Calculated properties

| compound | space group | system | expt. | functional | calculated electronic band gap [eV] |
|---|---|---|---|---|---|
| Co3 Sb1 Si5 | P3̄m1 | - | - | DFT (r2SCAN) | 0.00 |
| anti-CdI2-type Ta₂C | - | - | band gap 0 eV (a metal, no gap) | v2-sregTM | 0.00 |
| C4 O2 S4 | P2₁/c | at 1 GPa | - | DFT (LDA) | 2.36 |
| ZrSnTe3S | - | sheet | - | hybrid DFT (HSE06) | 0.00 |
| B1 La1 P1 Rh3 | Cmcm | - | - | hybrid DFT (HSE06) | 0.00 |
| GeSnS (89.3% Ge) | Pnma | random alloy | - | hybrid DFT (HSE06) | 1.72 |
| Ag2 O6 Te1 Zn2 | C2/m | - | - | hybrid DFT (HSE06) | 2.13 |
| As1 O5 Te1 | C2/c | - | - | hybrid DFT (HSE06) | 0.00 |
| Ge2 Ir1 Pd1 Y1 | I4̄m2 | - | - | hybrid DFT (HSE06) | 0.00 |
| Cu3 Fr1 O2 | P3̄m1 | - | - | hybrid DFT (HSE06) | 2.70 |
| Mg1 O3 V1 | Cmcm | - | - | TASK | 1.64 |
| As4 Hg1 Mg1 Si2 | I4̄ | - | - | hybrid DFT (HSE06) | 1.49 |
| Dion–Jacobson CsLaTa₂O₇ | - | - | - | hybrid DFT (HSE06) | 3.83 |
| S1 Se3 Sn1 Zr1 | Pm | sheet, 2 layers | - | HSE06+D3 | 1.35 |
| O8 Si1 Sr1 V2 | P3̄ | - | - | hybrid DFT (HSE06) | 4.72 |
| Bi2 Sn2 Te5 | P3̄m1 | - | - | hybrid DFT (HSE06) | 0.81 |
| Nb1 O6 Si2 | P3̄1m | on the lattice of NbGe2O6 | - | PBEsol+DMFT | 0.44 |
| Hf1 Pd2 Si1 | P6₃/mmc | on the lattice of HfPd2Al | - | LAK | 0.00 |
| Al1 Ga2 In1 O6 | R3̄ | at 2.5 GPa | - | hybrid DFT (HSE06) | 4.51 |
| Ga2 Te5 | I4/m | +3% uniaxial strain along [100], other dimensions held | Ga2 Te5 (I4/m): smallest direct gap 1.36 eV (film, optical absorption corrected for scattering) | DFT (LDA) | 0.95 |
| As1 Rb3 S11 Ta2 | Cc | - | optical gap 2.21 eV (powder, electronic absorption spectroscopy) | hybrid DFT (HSE06) | 2.78 |
| Cd6 S2 Se1 Te3 | Cm | +1% biaxial strain in the (001) plane | - | GW (G₀W₀@r2SCAN) | 1.30 |
| Ga1 Mn1 | P2₁3 | at 5 GPa | - | DFT (r2SCAN) | 0.00 |
| Be1 Cd1 P4 Sn2 | I4̄ | - | - | DD-r2SCANH with spin-orbit coupling | 1.59 |
| C2H8ClNS | P21/c | - | - | hybrid DFT (HSE06) | 5.99 |
| AgBiMo4O14 | I4 | - | - | DFT (r2SCAN) | 2.82 |
| Fe2Ni2Pd2Pt | C2/m | - | - | hybrid DFT (HSE06) | 0.00 |
| Bi8 Te9 | R3̄m | - | - | hybrid DFT (HSE06) | 0.00 |
| O3 Sc1 Y1 | Ibca | - | O3 Sc1 Y1 (amorphous): band gap 6.0 eV (film) | hybrid DFT (HSE06) | 5.63 |
| Fe4 Ni5 Pt1 | C2/m | - | - | DFT-PBEsol | 0.00 |
| Ce3Si6N11 | P4bm | - | - | hybrid DFT (HSE06) | 3.53 |
| BaV2TeO8 | P21/c | - | - | hybrid DFT (HSE06) | 3.88 |